Reported measurements

formula	unit-cell volume (experimental) [Å³]
Gd2Pd2Pb (P4/mbm, Z = 2, diffraction)	225.4
RuNb (β austenite, B2, Pm-3m, Z = 1, high-temperature phase)	32.04
VPbO3 (P4mm, Z = 1, 90 K, diffraction)	67.26
GdB6 (Pm-3m, 7 atoms per cell, powder, X-ray Rietveld refinement)	69.41
ThO2 (Fm-3m, Z = 4, diffraction)	175.6
C7H2Br2ClN (P21/m, Z = 2, 173 K, diffraction)	418.2
Cs9Mg6C8O24F5 (Pmn21, Z = 2, 296 K, diffraction)	1707
Fe4Co3P6O24 (P-1, 37 atoms per cell, diffraction)	407.1
Bi (As type, R-3m, 6 atoms per cell, hexagonal axes, X-ray diffraction)	211.1
HoPtSn (Fe2P type, P-62m, Z = 3)	189
KAl3(SO4)2(OH)6 (alunite, R-3m, hexagonal axes, 78 atoms per cell)	726.6
Mn2WSn (L21, Fm-3m, Z = 4, 298 K)	252.1
Co2U (cF24, Fd-3m, Z = 8)	343
LaAs (NaCl type (B1), Fm-3m, Z = 4)	230.3
C3H2N2 (P-1, 42 atoms per cell, 173 K, diffraction)	424.6
Na3KAl4Si4O16 (nepheline, P63, Z = 2)	727.5
TbBi (NaCl type, Fm-3m, 8 atoms per cell)	247.7
C2S2N2Cl (Pbca, 56 atoms per cell, 293 K, diffraction)	975.4
Cs2KMnF6 (tetragonal distorted elpasolite, I4/mmm, Z = 2)	369.7
NdSi2Ni2 (I4/mmm, 10 atoms per cell, diffraction)	155.3
Nb3Tl (Pm-3n, 8 atoms per cell, diffraction)	148.6
YB6 (CaB6 type, Pm-3m, 7 atoms per cell)	67.92
TaCu3Se4 (P-43m, Z = 1, powder, X-ray diffraction)	181.3
YbMgCu4 (F-43m, 24 atoms per cell, powder XRD)	372.3